## BiMnO5As (#2), (100) face, BiO termination above O, from the bulk band edges
HSE results
surface ionization energy: 5.61 eV

## NiCe2O2Se2 (#115)
r²SCAN results
absorption of a small sphere in water (400 to 700 nm): 14 μm²/μm³
absorption of a small sphere in water (700 to 1350 nm): 8.8 μm²/μm³

## V3OF11 (#7)
r2SCAN+U+rVV10 results
field gradient Vzz (O): -3.97 ×10²¹ V/m²
field gradient's asymmetry (O): 0.17
quadrupole coupling size (O): 2.46 MHz
highest NQR line (O): 0.733 MHz

## W2BiKO8 (#15), at 300 K
r²SCAN results
lattice thermal conductivity (a): 1.5 W/(m K)
lattice thermal conductivity (b): 1.1 W/(m K)
lattice thermal conductivity (c): 1.8 W/(m K)

## Be4TeO3 (P-43m)
GGA-PBEsol results
formation energy: -1.49 eV/atom

## BiTe2Br4 (#2), 2D form, 1 layer
HSE06+D3 results
cleavage energy: 0.21 J/m2

## MoV2Ti4 (#166)
r²SCAN results
states at the Fermi level: 0.66 per eV per atom

## AlGd2Ge2 (#15)
r²SCAN results
field gradient Vzz (Gd): -2.77 ×10²¹ V/m²
field gradient's asymmetry (Gd): 0.70
quadrupole coupling size (Gd): 85.2 MHz
highest NQR line (Gd): 45.9 MHz
field gradient Vzz (Al): -1.18 ×10²¹ V/m²
field gradient's asymmetry (Al): 0.94

## tetradymite-type Bi2Te2Se
r2SCAN+rVV10 results
mean Bader charge (Bi): 0.88 e
mean Bader charge (Te): -0.44 e
mean Bader charge (Se): -0.88 e

## Al2GaSb3 (#156), at 8 GPa
DFT-LDA results
volume: 25.2 Å³/atom

## LiAlSi2O6 (P21/c)
r²SCAN results
field gradient Vzz (Li): 0.086 ×10²¹ V/m²
field gradient's asymmetry (Li): 0.59
quadrupole coupling size (Li): 0.083 MHz
highest NQR line (Li): 0.044 MHz
field gradient Vzz (Al): -0.50 ×10²¹ V/m²
field gradient's asymmetry (Al): 0.68

## Cu6As4S9 (P1)
r2SCAN shifted to the HSE06 gap results
computed onset above band gap: 0.29 eV
onset of direct absorption at 10 per μm: 1.75 eV
direct absorption at 589 nm: 27 per μm
efficiency of an ideal solar cell 0.5 μm thick by direct absorption: 27.3 %

## SmKS2 (#166), at 600 K
r2SCAN+rVV10 results
lattice thermal conductivity within one 100 nm grain (a): 2.2 W/(m K)
lattice thermal conductivity within one 100 nm grain (b): 2.2 W/(m K)
lattice thermal conductivity within one 100 nm grain (c): 0.91 W/(m K)

## GaSCl (Pmn21)
r2SCAN+rVV10 results
band centre from the valence band top (filled shells, Cl 3p): -1.41 eV

## Rb2LiLaBr6 (P21/c)
r2SCAN + SOC results
valence spin splitting: 0.00 meV
valence spin splitting coefficient α: 0.00 eV Å
conduction spin splitting: 0.00 meV
conduction spin splitting coefficient α: 0.00 eV Å

## HgYbO2 (#166)
r²SCAN results
sizes of spin moments (with spin-orbit coupling, Yb): 0.73 μB

## La2Pd4ZnSn3 (P-4m2)
r²SCAN results
permittivity at 633 nm (ε1): -3.3
permittivity at 633 nm (ε2): 13

## ZnAg2CaF8 (#2)
r²SCAN results
Curie Weiss temperature: -40 K

## Mn3Mo3N (#227)
r²SCAN results
field gradient Vzz (Mo): -4.08 ×10²¹ V/m²
field gradient's asymmetry (Mo): 0.06
quadrupole coupling size (Mo): 2.17 MHz
highest NQR line (Mo): 0.650 MHz
field gradient Vzz (N): 0.49 ×10²¹ V/m²
field gradient's asymmetry (N): 0.00

## ZnZr4 (#87)
r²SCAN results
bulk modulus: 92 GPa

## NbPdAl (I4mm)
r²SCAN results
electrons per atom (filled shells, Nb 4d): 4.3
band centre from the Fermi level (filled shells, Nb 4d): -2.23 eV
electrons per atom (filled shells, Pd 4d): 9.3
band centre from the Fermi level (filled shells, Pd 4d): -4.02 eV
electrons per atom (filled shells, Al 3p): 2.2
band centre from the Fermi level (filled shells, Al 3p): -3.84 eV

## hexagonal CdTe
SCAN results
volume: 34.9 Å³/atom
experimental value: CdTe (F-43m): volume 34.01 Å³/atom (diffraction)

## cubic ZnSe(100) deposited on tetragonal CdSnP2(100), fit 3
r2SCAN+rVV10 results
work of separation: 1.80 J/m²
shortest distance across: 2.33 Å
interface dipole: 1.55 eV

## C3H7NO5 (#14)
r2SCAN+rVV10 results
mean Bader charge (C): 1.34 e
mean Bader charge (H): 0.49 e
mean Bader charge (O): -1.25 e
mean Bader charge (N): -1.19 e